DFT results

Y3PdAg2In3 (space group P-62m)
functional: r²SCAN
enthalpy of formation: -0.64 eV atom⁻¹

orthorhombic potassium silver zirconium selenide K₂Ag₂ZrSe₄ (space group No. 21)
functional: r²SCAN+rVV10
shear modulus μ: 10 GPa
Young's modulus: 27 GPa

amorphous Ge21Se79
functional: r²SCAN+rVV10
remark: a learned potential made the glass
mean Born charge of Ge: 2.36 e
mean Born charge of Se: -0.63 e

cubic Cu₃TaS₄(110)/cubic AlAs(110) heterointerface
functional: r²SCAN+rVV10 with HSE06 band edges
valence band offset E_v(Cu₃TaS₄) − E_v(AlAs): -0.41 eV
conduction band offset E_c(Cu₃TaS₄) − E_c(AlAs): 0.46 eV

Ca2V2O7 (space group P-1), +3% uniaxial strain along [010]
functional: rev-vdW-DF2
calculated energy band gap: 2.79 eV
lab value: unstrained Ca2V2O7 (P-1): band gap 2.67 eV (powder, UV-visible absorption edge)

monoclinic GaMg₂PN₄ (space group No. 7)
functional: the Bethe-Salpeter equation for an X-ray absorption spectrum (on r²SCAN's bands)
X-ray absorption cross section at the first maximum of the phosphorus K edge from the Bethe–Salpeter equation: 0.67 Mb

tetragonal Ni₉Zn₂Ga intermetallic (space group No. 123)
functional: r²SCAN
calculated energy band gap: 0.00 eV

tetragonal FeBa₂O₃F (space group No. 129), for T = 600 K
functional: r²SCAN+U
lattice thermal conductivity along the a axis within a single 100 nm grain: 2.3 W m⁻¹ K⁻¹
grain-interior phonon thermal conductivity parallel to b at 100 nm grain size: 2.3 W m⁻¹ K⁻¹
intragranular κ_lat along the c axis (grain size 100 nm): 0.93 W m⁻¹ K⁻¹

monoclinic ScI₂Cl (space group No. 12)
functional: r²SCAN with spin–orbit coupling
SOC-induced valence-band spin splitting: 0.00 meV
valence-band spin-splitting coefficient α: 0.00 eV Å
CB spin splitting: 0.00 meV
conduction band spin splitting parameter α_c: 0.00 eV Å

elpasolite LuLiCs₂Cl₆
functional: r²SCAN+rVV10
per-axis rms displacement of Cs atoms from equilibrium at 0 K: 0.049 angstrom
per-axis rms displacement of Li atoms from equilibrium at 0 K: 0.110 angstrom
per-axis rms displacement of Lu atoms from equilibrium at 0 K: 0.036 angstrom
per-axis rms displacement of Cl atoms from equilibrium at 0 K: 0.063 angstrom

rhombohedral Al₂O₃(0001)/trigonal SrZn₂P₂(0001)
functional: r²SCAN+rVV10
separation work: 1.15 J/m^2
closest atomic contact across the interface: 2.03 angstrom
interface dipole barrier: -0.563 eV

UMoO5 (space group Pcca)
functional: HSE06
calculated direct band gap: 2.15 eV

monoclinic magnesium bismuth sulfide MgBi₂S₆ (space group No. 12)
functional: HSE06
calculated energy band gap: 1.25 eV

monoclinic thallium neptunium tin iodide TlNpSn₂I₈ (space group No. 10)
functional: r²SCAN+U
E_VBM − E_VBM(opposite spin): 0.15 eV
fully spin-polarised energy range at the bottom of the conduction band: 0.18 eV

amorphous SiO₂–GeO₂–Al₂O₃ (64.5 mol% SiO₂, 26.2 mol% GeO₂, 9.3 mol% Al₂O₃)
functional: r²SCAN+rVV10
remark: a learned potential made the glass
specific mass: 2.69 g/cc

orthorhombic palladium(IV) fluoride (space group No. 19)
functional: r²SCAN shifted to the HSE06 gap
E_onset (direct absorption, α = 1/μm): 2.79 eV
calculated absorption onset energy minus bandgap: 0.02 eV
E_onset (direct absorption, α = 10/μm): 3.37 eV
α at 589 nm (direct transitions only): 0.00 per μm
theoretical maximum power conversion efficiency of a 0.5 μm thick solar cell from direct absorption: 7.1 %

cubic La₄O₃N (space group No. 221)
functional: r²SCAN
V_zz(O): 0.50 ×10²¹ V/m²
quadrupole asymmetry parameter for oxygen: 0.00
absolute value of eQV_zz/h at the oxygen nucleus: 0.312 MHz
highest ν_NQR(O): 0.094 MHz
V_zz(N): 0.00 ×10²¹ V/m²

chalcopyrite copper aluminium ditelluride
functional: r²SCAN
mean atomic volume: 27.4 Å^3/atom

trigonal Ca₂Au₇Al₁₂ intermetallic (space group No. 147)
functional: r²SCAN
L* (CIELAB colour): 80
colour parameter a*: 4
CIELAB b* (+ yellow, − blue): 0.00
CIELAB chroma C*: 4

langasite-type SnGa₅La₃O₁₄(10-10) surface, outermost layer O, subsurface GaO, from the bulk band edges
functional: HSE06
valence band maximum below the vacuum level: 7.74 eV

YNi2Si3 (space group I4/mmm)
functional: r²SCAN
mean Bader charge on yttrium atoms: 1.72 e
mean Bader charge on nickel atoms: -0.82 e
mean Bader charge on silicon atoms: -0.03 e

hexagonal Zn₂InGa₉ intermetallic (space group No. 191)
functional: r²SCAN
mean Bader charge on zinc atoms: -0.05 e
mean Bader charge on indium atoms: 0.19 e
mean Bader charge on gallium atoms: -0.01 e

kesterite-type ZnCu₂GeTe₄
functional: optPBE-vdW
enthalpy of formation: -0.18 eV atom⁻¹

tetragonal Nb₄Ta₄Ba₇CsO₂₄ (space group No. 99)
functional: r²SCAN
volumetric mass density: 7.75 g/cc
decomposition energy (negative if stable): 31 meV/atom
E_coh: 6.61 eV atom⁻¹
DOS at the Fermi level: 0.26 per eV per atom

cubic Sc₄PtIn₁₂ intermetallic (space group No. 229)
functional: r²SCAN
enthalpy of formation: -0.37 eV atom⁻¹

tetragonal CuRb₂HCl₆ (space group No. 139)
functional: r²SCAN+rVV10
energy above the hull (EAH): 3 meV/atom
E_coh: 2.95 eV atom⁻¹
volumetric mass density: 3.09 g/cc

monoclinic Pb₅S₂SeTe₂ (space group No. 5), Br_{S} defect (site 1 of 2), 1 in every 6 substituted
functional: PBEsol
energy of substitution: -0.18 eV

rhombohedral silver manganese chloride Ag₆MnCl₁₂ (space group No. 148)
functional: r²SCAN+U+rVV10
DOS(E_F): 0.35 per eV per atom

rhombohedral In₇P₄As₃ (space group No. 160), R3m-ordered, unlike-pair fraction 43%
functional: r²SCAN
mean atomic volume: 26.9 Å^3/atom

trigonal Mo₂WS₅Te (space group No. 156), As_{Te} defect, 1 in every 7 substituted
functional: vdW-DF2
remark: doubtful: it includes the strain energy of another functional's geometry
energy of substitution: -0.02 eV

CaTiP2O8 (space group C2/m), +3.6% biaxial strain in the (100) plane, other dimensions held
functional: HSE06
calculated energy band gap: 3.94 eV

monoclinic hafnium copper arsenide Hf₂CuAs(10-1) surface (space group No. 11)
functional: the study of adsorption in HSE06 (starting from r²SCAN's structures)
H adsorption energy (HSE06): -0.57 eV